| Element | Ionization potential (eV) |
|---|---|
| arsenic | 9.79 |
| selenium | 9.75 |
| bromine | 11.81 |
| krypton | 14.00 |
| rubidium | 4.18 |
| strontium | 5.69 |
| yttrium | 6.22 |
| zirconium | 6.63 |
| niobium | 6.76 |
| molybdenum | 7.09 |